r²SCAN+rVV10 predicts that CuAl2(110) [I4/mcm] on a HfO2(111) [Fm-3m] substrate (remark: this method failed a lab check: work of separation) has a work of separation W_sep of 0.882 J m-2.
r2SCAN predicts that the (130) surface of LaNi4Si in Cmmm (no spin) has a γ_surf of 1.74 J m-2.
HSE06 with spin–orbit coupling predicts that p-type transport in AgCuIn2S4 in I-4, tetragonal has a thermoelectric power (TEP) at 300 K with doping of 1e+18 per cubic centimetre of 600 uV/K, a thermoelectric power (TEP) at 300 K with doping of 1e+19 per cubic centimetre of 405 uV/K, a thermoelectric power (TEP) at 300 K with doping of 1e+20 per cubic centimetre of 222 uV/K and a thermoelectric power (TEP) at 300 K with doping of 1e+21 per cubic centimetre of 73 uV/K.
PBEsol+DMFT at 600 K with a fixed double counting, paramagnetic gives Sm6Co2Ga in Immm (remark: 4f levels left out; 4f moments left out) a theoretical paramagnetic-phase band gap from dynamical mean-field theory of 0.0 eV, a m*/m_DFT from DMFT of 1.10, an electronic specific heat coefficient γ per formula unit from dynamical mean-field theory of 21.2 mJ/(mol K²), a DMFT instantaneous local magnetic moment of 1.45 μ_B and a long-time local moment from DMFT of 0.20 μ_B.
r2SCAN gives Ti3Cu4In in P4/mmm, tetragonal an In NQCC (absolute value) of 159 MHz and a highest In NQR frequency of 26.5 MHz.
r2SCAN predicts that sodalite-type Mg4P6N12S has a V/N of 12.4 Å^3/atom. In the lab, it shows a volume of 12.37 Å³/atom (diffraction).
r2SCAN gives ScNbIr2Bi2 in Pmn21, orthorhombic (calculated at 600 K) a 50% quantile of the κ_L-weighted phonon frequency distribution of 48 cm⁻¹ and a 90% quantile of the κ_L-weighted phonon frequency distribution of 89 cm⁻¹.
r2SCAN predicts that K2HfOsO6 in Fm-3m, cubic has a density of states at the Fermi level with spin-orbit coupling of 0.32 per eV per atom and a cohesive energy per atom with spin-orbit coupling (SOC) of 5.50 eV/atom.
r²SCAN+rVV10 predicts that AgIn3Sn2Se8 in R3m, rhombohedral has a shear modulus of 7.4 GPa, an elastic modulus (E) of 21.2 GPa, a ν of 0.43, a mass per unit volume of 5.81 g/cm³, an incompressibility K of 52.6 GPa and an A^U of 5.6.
r2SCAN gives Th2Au3Zn in Imm2 a volume-normalised absorption cross-section of a small spherical particle in water over 400–700 nm of 22 μm²/μm³ and a volume-normalised absorption cross-section of a small spherical particle in water over 700–1350 nm of 4.7 μm²/μm³.
r²SCAN+U predicts that AlMoO(PO4)2 in P4/ncc, tetragonal (calculated at 300 K) has a 50% quantile of the κ_L-weighted phonon frequency distribution of 79 cm⁻¹ and a 90% quantile of the κ_L-weighted phonon frequency distribution of 464 cm⁻¹.
HSE06 predicts that Pb17PdTi6O36 in Cm, monoclinic has a theoretical E_g (with SOC) of 1.42 eV.
r2SCAN gives lithium ytterbium oxide in I41/amd, tetragonal a mean Bader charge on lithium atoms of 0.91 e, a mean Bader charge on ytterbium atoms of 2.09 e and a mean Bader charge on oxygen atoms of -1.50 e.
r2SCAN gives La2AgP2O in C2/m a √⟨u²⟩ per Cartesian component for La at 0 K of 0.035 Å, a √⟨u²⟩ per Cartesian component for Ag at 0 K of 0.043 Å, a √⟨u²⟩ per Cartesian component for P at 0 K of 0.053 Å and a √⟨u²⟩ per Cartesian component for O at 0 K of 0.059 Å.
r2SCAN gives La7Ni3 in P63mc, hexagonal a √⟨u²⟩ per Cartesian component for La at 298 K of 0.148 Å and a √⟨u²⟩ per Cartesian component for Ni at 298 K of 0.157 Å.
PBEsol with spin–orbit coupling predicts that C15 HfW2 in Fd-3m has a phonon energy ħω below which 50% of the resistivity ρ(77 K) arises of 17 meV.